K2GeVF6 in P-1, No. 2
functional: r2SCAN+U
NV (300 K): 1.2e+21 cm⁻³
valence-band separation Ev1 − Ev2 within the VBM spin channel: 0.00 eV
depth of the opposite-spin valence-band top below the VBM: 2.44 eV

F-43m BAs(110) on Fd-3m Si(110), fit 2
functional: r2SCAN+rVV10
work of separation: 2.28 J/m2
smallest cross-interface atomic separation: 2.00 angstrom
interface dipole potential: 0.467 eV

YScO2S in P2_1/m, No. 11
functional: DFT-r2SCAN
S 3p PDOS per atom integrated over occupied states: 4.9
sulfur 3p band centre (filled states only, valence band top at zero): -1.22 eV

Rb2NaBi in P6_3/mmc, No. 194
functional: r2SCAN+rVV10
average Rb Bader charge: 0.67 e
average Na Bader charge: 0.74 e
average Bi Bader charge: -2.08 e

LiNiO2 in C2/m, No. 12
functional: r2SCAN+U
average Li Bader charge: 0.90 e
average Ni Bader charge: 1.43 e
average O Bader charge: -1.17 e

La3CuGeSe7 in P63
functional: r2SCAN+rVV10
convex hull distance ΔE_hull: 0.0 meV atom⁻¹
E_coh: 4.96 eV/atom
theoretical density: 6.00 g/cm3

MgAu5As in P4/mmm, No. 123, on the lattice of MgPt5As
functional: MN15-L
remark: doubtful
D(E) averaged from about 0.2 eV below to about 0.2 eV above EF: 0.249 states/eV per atom

La3BiTe3 in R-3, electrons
functional: r2SCAN + SOC
remark: The undoped crystal's own electrons and holes change the coefficient by 10 μV/K or more up to 10¹⁹ per cm³ at 600 K and up to 10²⁰ at 900 K, and the second set's often at heavier doping and lower temperature too. Those values hang on the gap, and on giving electrons and holes the same relaxation time. r2SCAN usually makes a gap too narrow. HSE06 gives these bands a gap of 0.49 eV
S (900 K, doping 1e+18 cm⁻³): -91 uV/K
S (900 K, doping 1e+19 cm⁻³): -158 uV/K
S (900 K, doping 1e+20 cm⁻³): -231 uV/K
S (900 K, doping 1e+21 cm⁻³): -92 uV/K

La2YCuS5 in Pnma, No. 62
functional: DFT-r2SCAN
VB1–VB2 splitting: 0.00 eV

MgCdBe2S4 in P3m1, No. 156
functional: DFT-PBEsol
remark: without LO-TO splitting
maximum zone-center phonon frequency (no LO-TO splitting): 608 cm^-1

MgP4 in P21/c, Ge on P's site, site 4e at 0.4 0.61 0.1, in the growth that favours it most
functional: r2SCAN with HSE06 band edges
defect formation energy of the 0 charge state for EF at the valence band edge: 1.21 eV
defect formation energy of the -1 charge state for EF at the valence band edge: 1.29 eV

BaSbAsO6 in P312, at 300 K
functional: DFT-r2SCAN
cutoff frequency for 50% of the phonon heat transport in 100 nm grains: 89 cm^-1
cutoff frequency for 90% of the phonon heat transport in 100 nm grains: 280 cm^-1

BaAg4Al6 in P-6m2, No. 187
functional: DFT-r2SCAN
hyperbolic bandwidth: 0.00 eV
mean imaginary part of the interband dielectric function from 800 to 2500 nm: 54

YNi3 on Ge(001)
functional: DFT-r2SCAN
specific interface energy γi: -0.95 J/m2

Y2Mo4O15 in P2_1/c, No. 14, strontium-on-yttrium substitution
functional: the study of a defect (r2SCAN, against HSE06's band edges, with one trapped carrier's self-interaction removed)
ΔHf of the defect at EF = E_VBM + Eg/2 in its most favorable growth limit: 1.46 eV

Ca5YZn6 in Cmmm
functional: DFT-r2SCAN
ωp (E ∥ a): 5.0 eV
plasma energy ħω_p in the b direction: 4.8 eV
plasma frequency ωp along c: 4.4 eV

Ag2WO4 in Pnn2, No. 34
functional: DFT-r2SCAN
computed band gap Eg: 1.95 eV
experiment: optical gap 3.22 eV (at an unstated temperature, on a commercial sample)

BaSnTe2 in P4/mmm, No. 123
functional: PET-OMAD-S (machine-learned potential)
atomic volume: 37.0 A^3/atom

KHgF3(100) [Pm-3m] on a ScAlN2(010) [Pmc2_1] [wurtzite (10-10)] substrate
functional: r2SCAN+rVV10
work of separation: 3.14 J/m2
smallest cross-interface atomic separation: 2.03 angstrom
interface dipole potential: 0.696 eV

double perovskite NiMnSc2O6
functional: Boltzmann equation in r2SCAN+U
remark: without scattering by spins
r2SCAN+U Boltzmann-transport phonon thermal conductivity anisotropy factor (highest/lowest direction) at T = 300 K: 1.17
lattice thermal conductivity along the least conductive direction at 300 K (BTE, r2SCAN+U): 4.52 W/(m K)
directionally averaged κL at 300 K (BTE, r2SCAN+U): 5.00 W/(m K)
κl,avg at T = 300 K and grain size d = 50 nm from r²SCAN+U: 3.4 W/(m K)

C16H8F4I2N2S in C2/c, No. 15
functional: r2SCAN+rVV10
S 3p PDOS per atom integrated over occupied states: 3.9
sulfur 3p band centre (filled states only, valence band top at zero): -3.28 eV
I 5p PDOS per atom integrated over occupied states: 4.8
iodine 5p band centre (filled states only, valence band top at zero): -1.67 eV
F 2p PDOS per atom integrated over occupied states: 5.2
fluorine 2p band centre (filled states only, valence band top at zero): -6.46 eV

Al0.8125Ga0.1875As0.3125P0.6875–AlP heterointerface, strained to AlP (110)
functional: HSE06 + SOC
conduction band discontinuity ΔEc (positive if higher in AlP): -0.131 eV
valence band discontinuity ΔEv (positive if higher in Al0.8125Ga0.1875As0.3125P0.6875): 0.412 eV
computed band gap of Al0.8125Ga0.1875As0.3125P0.6875: 1.97 eV
computed band gap of AlP: 2.25 eV

Ta5W2 in R-3m, No. 166, (0001) surface plane, 13.0 Å film
functional: BEEF-vdW
work function Φ: 4.00 eV

Na5Co3F14 in P21/c
functional: DFT-HSE06
computed smallest valence-to-conduction band separation at the same k-point: 4.04 eV

Sc2VIr5B2 in P4/mbm, No. 127
functional: DFT-r2SCAN
stiffness coefficient c11: 393 GPa
stiffness coefficient c12: 158 GPa
stiffness coefficient c13: 192 GPa
stiffness coefficient c33: 401 GPa
stiffness coefficient c44: 130 GPa
stiffness coefficient c66: 133 GPa

Cs2Hg3Se4 in Ibam, No. 72
functional: r2SCAN+rVV10
highest lattice vibrational frequency: 245 cm^-1
highest long-wavelength LO phonon frequency ωLO: 245 cm^-1
DOS-weighted average phonon frequency ωav: 88 cm^-1
TD derived from the average phonon frequency: 169 K
max. phononic bandgap width: 37 cm^-1
ZPE: 16.4 meV atom⁻¹

CaScS2F in P4/nmm
functional: DFT-r2SCAN
enthalpy of formation: -2.80 eV/atom

Pd5As in C2/m
functional: DFT-r2SCAN
stiffness coefficient c44: 63.0 GPa
stiffness coefficient c55: 34.0 GPa
stiffness coefficient c66: 50.1 GPa
stiffness coefficient c15: 1.8 GPa
stiffness coefficient c25: 16.1 GPa
stiffness coefficient c35: -2.3 GPa

MgAl2O4 in I4_1/amd, No. 141
functional: B3LYP
computed widest gap in the density of states around EF: 7.688 eV
computed E_gap (HOMO-LUMO): 7.688 eV

GaPSe2S2 in P1, No. 1, at 300 K
functional: r2SCAN+rVV10
third-order force as a percentage of the second-order force for classical thermal displacements: 16
four-phonon share of heat-carrying phonon scattering in per cent: 10
coherence contribution to lattice thermal conductivity in percent: 1

CuSe3O9 in Cc, No. 9
functional: DFT-HSE06
computed smallest valence-to-conduction band separation at the same k-point: 3.87 eV

Zr3C2 in C2/m, No. 12
functional: DFT-PBEsol
enthalpy of formation: -0.84 eV/atom